Calculated properties

| Formula | Symmetry | System | Theory | Remark | Result | experiment |
|---|---|---|---|---|---|---|
| LiZrCu4 | F-43m | - | DFT (r2SCAN) | - | energy of formation -0.10 eV/atom | - |
| Magnéli phase V₇O₁₃ | - | - | r2SCAN+U | has imaginary modes | most imaginary phonon frequency -240 cm-1 | - |
| In₂Sc₂As₃F₃ | C2 | - | DFT (r2SCAN) | - | energy of formation -1.89 eV/atom | - |
| Ti₃Ba₂O₈ | C2/m | - | DFT (r2SCAN) | - | volume 14.4 Å³/atom | - |
| CuRh₆Cr₅ | Immm | - | DFT (r2SCAN) | - | calculated band gap 0.00 eV | - |
| ZrSi₂ | Cmcm | - | vdW-DF2 | - | volume 18.1 Å³/atom | volume = 16.79 Å³/atom (diffraction) |
| Sc₃Te₄ | P1̄ | I_Te (4-fold site), 1 in 20 | GAM | doubtful: it includes the strain energy of another functional's geometry | substitution energy 0.09 eV | - |
| Ga₃NAs₂ | P3m1 | +2.4% biaxial strain in the (10-10) plane | DFT-PBEsol | - | calculated band gap 0.00 eV | - |
| Pt₂BaGe₂ | I4/mmm | - | DFT (r2SCAN) | - | interband ε2 (0.5 eV) 46; interband ε2 (0.75 eV) 31; interband ε2 (1 eV) 28; interband ε2 (1.25 eV) 27; interband ε2 (1.5 eV) 25; interband ε2 (2 eV) 12 | - |
| RhRuZrSc | F4̄3m | - | DFT (r2SCAN) | - | plasma frequency 3.74 eV; rms Fermi velocity 5.35 ×10⁵ m/s; resistivity times mean free path 20.2 ×10⁻¹⁶ Ω m² | - |
| Sr2AgAuSb2 | P-6m2 | - | r2SCAN+rVV10 | - | reflectance (450 nm) 51 %; reflectance (550 nm) 54 %; reflectance (633 nm) 48 %; reflectance (650 nm) 46 % | - |
| K₅H₄Cl | Immm | - | DFT-PBEsol | - | volume 24.3 Å³/atom | - |
| K2Mo2O5(C2O4)2·2H2O | P21/c | - | r2SCAN+U+rVV10 | - | net moment 0.00 μB/atom | - |
| AlGa₄Hf | P2₁/m | - | DFT (r2SCAN) | - | interband ε2 (0.5 eV) 108; interband ε2 (0.75 eV) 67; interband ε2 (1 eV) 56; interband ε2 (1.25 eV) 50; interband ε2 (1.5 eV) 46; interband ε2 (2 eV) 42 | - |
| Fe (100) on a BaSrTi₂O₆ (110) [perovskite (100)] substrate | - | - | r2SCAN+rVV10 | - | shortest distance across 1.92 Å; interface dipole -0.87 eV | - |
| GaV₂C | P6₃/mmc | - | GAM | - | density of states within about 0.2 eV of the Fermi level 0.570 states/eV per atom | - |
| Rb2HfBrCl5 | I4mm | - | hybrid DFT (HSE06) | - | calculated least direct gap 4.90 eV; calculated band gap with spin-orbit coupling 4.71 eV; calculated least direct gap with spin-orbit coupling 4.71 eV | - |
| C₇H₁₁N₃O₄ | P2₁ | - | r2SCAN+rVV10 shifted to the HSE06 gap | - | refractive index at 589 nm (at 30° from a) 1.54; refractive index at 589 nm (at 32° from c) 1.65; refractive index at 589 nm (along b) 1.73 | - |
| Zn₃LuN₃ | P6₃/mmc | - | DFT (r2SCAN) | - | volume 12.0 Å³/atom | - |
| tetradymite-type Bi₂Te₂Se | R3̄m | Eu_Bi, in the growth that favours it most | r2SCAN+rVV10 with HSE06 band edges | further charges may be stable | formation energy with Fermi level in mid gap 0.62 eV | - |
| Zr₂GeN | P6₃/mmc | - | DFT (r2SCAN) | - | unscreened plasma energy of free electrons 5.74 eV; least unscreened plasma energy over polarisations 3.90 eV; lowest plasmon 9.18 eV; sunlight absorbed by an opaque piece 38 %; daylight through a 10 nm film 24 %; width of hyperbolic range 0.00 eV | - |
| HoTl₃I₆ | C2 | - | r2SCAN+rVV10 | 4f levels left out | energy above hull 31 meV/atom; density 5.81 g/cm³; formation energy with spin-orbit coupling -0.997 eV/atom | - |
| Rh₂Nb | Cmmm | - | GAM | - | energy of formation -0.46 eV/atom | - |
| Ge₂ON₂ | Cmc2₁ | Sb_Ge | r2SCAN with HSE06 band edges | - | emission width at 300 K (hole capture at charge 0) 0.72 eV | - |